With r²SCAN, we obtain for scheelite-type calcium selenate a shear modulus of 43 GPa and a Young's modulus of 111 GPa.

In experiments on NbN (hexagonal epsilon, P63/mmc), the shear modulus is 201 GPa (ceramic, 300 K, ultrasonic measurements). In experiments on NbN (ε, hexagonal, P63/mmc), the Young's modulus is 480 GPa. Calculations on δ′-niobium mononitride (P63/mmc) with PBEsol yield a shear modulus of 212 GPa and a Young's modulus of 527 GPa.